DFT results

According to DFT-r2SCAN, CuNbHf (P4/nmm) has an average volume per atom of 17.1 Å³ per atom.
At the DFT-r2SCAN level, Re2Mn4Fe8Si4Bi5 (Cmmm) shows an average volume per atom of 16.4 Å³ per atom.
According to r²SCAN+rVV10, AgNbHf₂ (P4/mmm) has an average volume per atom of 19.6 Å³ per atom.
At the DFT-r2SCAN level, Al₄Au₂YSi (P4/nmm) shows an average volume per atom of 18.4 Å³ per atom.
According to r²SCAN+rVV10, CuSe (Cmcm) has an average volume per atom of 19.3 Å³ per atom. In the lab, CuSe (P63/mmc) shows a volume of 19.31 Å³/atom (diffraction).
According to PBEsol+D3(BJ), BiOF (R-3m) has an average volume per atom of 15.1 Å³ per atom. Experiment gives BiOF (P4/nmm) a volume of 14.66 Å³/atom (diffraction).
At the rVV10 level, NbTi₂Se₆ (R-3) shows an average volume per atom of 22.6 Å³ per atom.
According to DFT (LDA), Cd2GeSe4 (I-4) has an average volume per atom of 25.1 Å³ per atom.
According to r²SCAN0, Hg₇Ca₅O₁₂ (C2/c) has an average volume per atom of 17.1 Å³ per atom.
According to r²SCAN+rVV10, PmSI (R-3m) has an average volume per atom of 33.2 Å³ per atom.
At the BEEF-vdW level, ZnSnPb₅Se₇ (R3m) (+1% uniaxial strain along [0001]) shows an average volume per atom of 29.8 Å³ per atom.
At the r²SCAN+rVV10 level, BiIn₂As (I-42d) shows an average volume per atom of 32.6 Å³ per atom.
According to r²SCAN+rVV10, Na6Ba2SrTe6 (Pnma) has an average volume per atom of 34.5 Å³ per atom.
According to r²SCAN+rVV10, MgAlC (R-3m) has an average volume per atom of 13.6 Å³ per atom.
At the DFT-r2SCAN level, pyrite ferrous disulfide shows an average volume per atom of 13.1 Å³ per atom. Experiment gives it a volume of 13.24 Å³/atom (diffraction).
According to r²SCAN+rVV10, Tl3Tm3US8 (R-3m) has an average volume per atom of 26.8 Å³ per atom.